Reported measurements

When CrI2 (orthorhombic layered, Cmc21, Z = 4, single crystal, 300 K, single-crystal X-ray diffraction) is measured, the unit-cell volume is 402.5 Å³, or 33.54 Å³ per atom. When YAlO3 (Pnma, Z = 4, single crystal, single-crystal X-ray diffraction) is measured, the unit-cell volume is 203.4 Å³, or 10.17 Å³ per atom. When Na4P4H2O13 (P212121, Z = 4, diffraction) is measured, the unit-cell volume is 1157 Å³, or 12.58 Å³ per atom. Researchers measured Ca2Ga2SiH2O8 (I-4, Z = 4, diffraction) and found that its unit-cell volume is 713.2 Å³, or 11.89 Å³ per atom.